First-principles data

Q: What does optB86b-vdW give for shandite Co$_{3}$S$_{2}$Sn$_{2}$?
A: The m$_{spin}$(Co) is 0.35 μB.
Experiment gives it an ordered moment of 0.269 μB (rhombohedral shandite-type kagome, for Co, 2 K, neutron powder diffraction).